Laboratory data

By experiment, one obtains for Co2MnSn (Fm-3m, Z = 4, polycrystal, X-ray diffraction) a conventional cell volume of 214.6 Å³. By experiment, one obtains for S (rhombohedral S6 (cyclo-S6), R-3, hexagonal axes, 18 atoms per cell, single crystal, 183 K, X-ray diffraction) a conventional cell volume of 424.1 Å³. By experiment, one obtains for NbNiTe5 (Cmcm, Z = 4, X-ray diffraction) a conventional cell volume of 722.3 Å³. Measurements on Li3Sb (β, cubic, Fm-3m, 16 atoms per cell) yield a conventional cell volume of 282.3 Å³. Measurements on Fe (α (bcc), Im-3m, 2 atoms per cell, 298 K) yield a conventional cell volume of 23.54 Å³. Measurements on LaCd (bcc, Pm-3m, Z = 1) yield a conventional cell volume of 59.55 Å³. Measurements on FePt3 (Pm-3m, 4 atoms per cell) yield a conventional cell volume of 57.96 Å³. By experiment, one obtains for Cu2NiSn (D0_3, Fm-3m, 16 atoms per cell) a conventional cell volume of 214.3 Å³.